Simulation summary

Compound, Symmetry, System, Theory, Theoretical band-gap energy [eV], lab value
Cs2InCrCl6, Fm-3m, on the lattice of Cs2InCrBr6, r2SCAN+rVV10, 2.32, -
Mo2Ta2O11, "R-3m, rhombohedral", -, DFT-HSE06, 4.06, -
Ga2InTi6, "P42/mnm, tetragonal", -, DFT-r2SCAN, 0.00, -
Hf2SnS4Se2, Cm, -, HSE06+D3, 1.45, -
GaS, "R-3m, rhombohedral", -, HSE06+D3, 2.24, "GaS (3-layer polytype, R-3m): band gap = 2.55 eV (film, room-temperature photoluminescence)"
Ta2Nb, "Fd-3m, cubic", on the lattice of ZrTa2, PBEsol+DMFT, 0.00, -
MnZnKBr5, "C2/c, monoclinic", -, DFT-HSE06, 4.32, -
Np2CuLiO2Te2, "P-4m2, tetragonal", -, DFT-HSE06, 2.40, -
ZrSrN2, "R-3m, rhombohedral", -, DFT-HSE06, 1.16, -
C32H30N2O8, "P1, triclinic", -, DFT-HSE06, 2.98, -
rock-salt RbCl, Fm-3m, on the r2SCAN+rVV10 structure, QSGW with the vertex, 8.65, band gap = 8.5 eV (NaCl structure)
Ga3InSe4Te2, "Cm, monoclinic", -, DFT-PBEsol, 0.44, -
Zn3SeTe2, "Imm2, orthorhombic", -, DFT-PBEsol, 1.03, -
Bi2Tl2Ca, "I4/mmm, tetragonal", -, DFT (LDA), 0.00, -
(100)-oriented In3Hf2Mg surface, "Cmmm, orthorhombic", 8.3 Å film, DFT-HSE06, 0.00, -
CrWO4, Pc, -, DFT-HSE06, 0.70, -
HgAg2SiSeS3, "Cm, monoclinic", -, GW (G0W0 from r2SCAN), 1.43, -
Fr4O5At, "I4, tetragonal", -, DFT-HSE06, 1.61, -
TlLaTe2, Fm-3m, -, HSE06 with spin-orbit coupling, 0.89, -
(010)-oriented Ga2ScN3 surface, "Cmc21, orthorhombic", 8.6 Å film, DFT-HSE06, 3.05, -
C6H4MoN6O8Zn2, I-42m, -, DFT-HSE06, 3.51, -
TaIr, P4/mmm, "+1.5% uniaxial strain along [100], other dimensions held", DFT-HSE06, 0.00, -
VCo2Sb, "Fm-3m, cubic", -, DFT-r2SCAN, 0.00, -